DFT results

Task: estimate the hybrid DFT (HSE06) result for Rb3NaW2O8 (P-3m1, trigonal).
Answer: theoretical widest gap near the Fermi level 6.494 eV and theoretical gap between filled and empty levels 6.494 eV

Q: What does DD-RSH-CAM give for Bi substituting for Mg in MgZn2Se2Te (Imm2) (1 in 5)?
A: The theoretical widest gap near the Fermi level is 1.276 eV, the theoretical gap between filled and empty levels is 1.276 eV, the net spin moment of the cell is 1 μB and the largest spin moment on one atom is 0.313 μB.

Q: What does hybrid DFT (HSE06) give for lead replacing indium (site 2 of 2) in In4Al3Sb7 (Imm2, orthorhombic) (on 1 of 8 sublattice sites)?
A: The theoretical widest gap near the Fermi level is 0.367 eV and the theoretical gap between filled and empty levels is 0.000 eV.

Q: What does DD-r2SCANH give for indium replacing titanium in BaAg2TiF8 (P2/m, monoclinic) (on 1 of 4 sublattice sites)?
A: The theoretical widest gap near the Fermi level is 4.209 eV, the theoretical gap between filled and empty levels is 1.018 eV, the net spin moment of the cell is 1 μB and the largest spin moment on one atom is 0.165 μB.

Q: What does DD-r2SCANH give for iridium replacing silicon in cubic perovskite SrSiO3 (doped with 12.5% iridium) (remark: doubtful: the cells may be in different spin or electronic states, so their differences needn't come from the stated change)?
A: The theoretical widest gap near the Fermi level is 2.731 eV, the theoretical gap between filled and empty levels is 2.327 eV and the largest spin moment on one atom is 0.643 μB.

Task: estimate the N12 result for a neutral vacancy on the zinc sublattice (next to 3 S and 1 Te) in Mg2Zn4S5Te (P3, trigonal) (36-atom host supercell).
Answer: theoretical widest gap near the Fermi level 2.218 eV and theoretical gap between filled and empty levels 0.000 eV

Task: estimate the hybrid DFT (HSE06) result for chlorine replacing oxygen (4-fold site) in antiferrodistortive SrTiO3 (on 1 of 24 sublattice sites).
Answer: theoretical widest gap near the Fermi level 3.426 eV and theoretical gap between filled and empty levels 0.000 eV
As measured, SrTiO3 (perovskite, I4/mcm) has a band gap of 3.25 eV (single crystal, 8 K, time-gated photoluminescence).

Q: What does hybrid DFT (HSE06) give for nitrogen replacing oxygen (site 4 of 5) in Na2H4NiSe2O10 (P-1, triclinic) (on 1 of 20 sublattice sites)?
A: The theoretical widest gap near the Fermi level is 2.815 eV, the theoretical gap between filled and empty levels is 2.815 eV, the net spin moment of the cell is 5 μB and the largest spin moment on one atom is 1.775 μB.

Task: estimate the HSE06+D3(BJ) result for Se substituting for S in 2H-WS2 (P63/mmc) (1 in 16).
Answer: theoretical widest gap near the Fermi level 1.269 eV and theoretical gap between filled and empty levels 1.269 eV
Experiment gives undoped WS2 (2H, P63/mmc) a band gap of 1.3 eV (bulk).

Q: What does DFT (r2SCAN) give for zirconium replacing indium in AgInSSe (I212121, orthorhombic) (on 1 of 8 sublattice sites)?
A: The theoretical widest gap near the Fermi level is 0.875 eV and the theoretical gap between filled and empty levels is 0.000 eV.

Q: What does DFT (LDA) give for Mg3Cd3S2Se4 (Cm, monoclinic)?
A: The theoretical widest gap near the Fermi level is 1.389 eV and the theoretical gap between filled and empty levels is 1.389 eV.

Q: What does hybrid DFT (HSE06) give for a neutral Hg vacancy (site 2 of 3) in Cd2Hg3ZnSe6 (P3m1) (36-atom cell)?
A: The theoretical widest gap near the Fermi level is 0.612 eV, the theoretical gap between filled and empty levels is 0.000 eV and the largest spin moment on one atom is 0.065 μB.

Task: estimate the DFT (PBEsol) result for a neutral phosphorus antisite on the indium site (site 4 of 6) in In6Al2P7Sb (R3m, rhombohedral) (48-atom host supercell).
Answer: theoretical widest gap near the Fermi level 0.371 eV and theoretical gap between filled and empty levels 0.371 eV

Q: What does HLE17 give for palladium replacing tungsten in BaWO4 (C2/c, monoclinic) (on 1 of 4 sublattice sites)?
A: The theoretical widest gap near the Fermi level is 2.675 eV and the theoretical gap between filled and empty levels is 1.183 eV.

Task: estimate the DFT (r2SCAN) result for Si substituting for Bi in BiInO3 (Pnma) (1 in 8).
Answer: theoretical widest gap near the Fermi level 2.797 eV and theoretical gap between filled and empty levels 0.000 eV

Task: estimate the DFT (PBEsol) result for silicon replacing tin in chalcopyrite ZnSnP2 (on 1 of 8 sublattice sites).
Answer: theoretical widest gap near the Fermi level 0.998 eV and theoretical gap between filled and empty levels 0.998 eV
Experimentally, ZnSnP2 (chalcopyrite, I-42d) has a band gap of 1.45 eV (300 K, direct, undoped).

Task: estimate the hybrid DFT (HSE06) result for delafossite ScCuO2 (R-3m, rhombohedral).
Answer: theoretical widest gap near the Fermi level 3.632 eV and theoretical gap between filled and empty levels 3.632 eV
In experiments on it, the optical gap is 3.88 eV (3-layer polytype, powder, UV-vis absorption spectra).

Q: What does hybrid DFT (HSE06) give for a neutral Te interstitial in HgZn5Se3Te3 (P3m1) (36-atom cell)?
A: The theoretical widest gap near the Fermi level is 1.404 eV and the theoretical gap between filled and empty levels is 1.404 eV.

Task: estimate the hybrid DFT (HSE06) result for oxygen replacing fluorine (2-fold site) in Zn2SiF8 (C2/m, monoclinic) (on 1 of 24 sublattice sites) (remark: doubtful).
Answer: theoretical widest gap near the Fermi level 3.510 eV

Task: estimate the hybrid DFT (HSE06) result for Li substituting for Sn in Sn2Zr3Se8 (C2/m) (1 in 4) (remark: doubtful: a missing or small moment may come from starting with too little spin, or none).
Answer: theoretical widest gap near the Fermi level 0.970 eV and theoretical gap between filled and empty levels 0.000 eV

Q: What does HISS give for Cu2GaAlTe4 (I-42m)?
A: The theoretical widest gap near the Fermi level is 1.438 eV and the theoretical gap between filled and empty levels is 1.438 eV.
Experiment gives Cu2GaAlTe4 (alloy, I-42d) a band gap of 1.65 eV (film, optical absorption).

Task: estimate the DFT (PBEsol) result for a neutral vacancy on the selenium sublattice (site 2 of 3) in Cd2HgSe3 (P21, monoclinic) (24-atom host supercell).
Answer: theoretical widest gap near the Fermi level 0.764 eV and theoretical gap between filled and empty levels 0.764 eV

Q: What does hybrid DFT (HSE06) give for bromine replacing fluorine in NaLi2MoF6 (R-3, rhombohedral) (on 1 of 24 sublattice sites)?
A: The theoretical widest gap near the Fermi level is 4.233 eV, the theoretical gap between filled and empty levels is 4.233 eV, the net spin moment of the cell is 12 μB and the largest spin moment on one atom is 1.992 μB.

Q: What does hybrid DFT (HSE06) give for fluorine replacing oxygen (site 1 of 4) in MgHfTi2O7 (C2, monoclinic) (on 1 of 21 sublattice sites)?
A: The theoretical widest gap near the Fermi level is 3.595 eV, the theoretical gap between filled and empty levels is 1.907 eV, the net spin moment of the cell is 1 μB and the largest spin moment on one atom is 0.668 μB.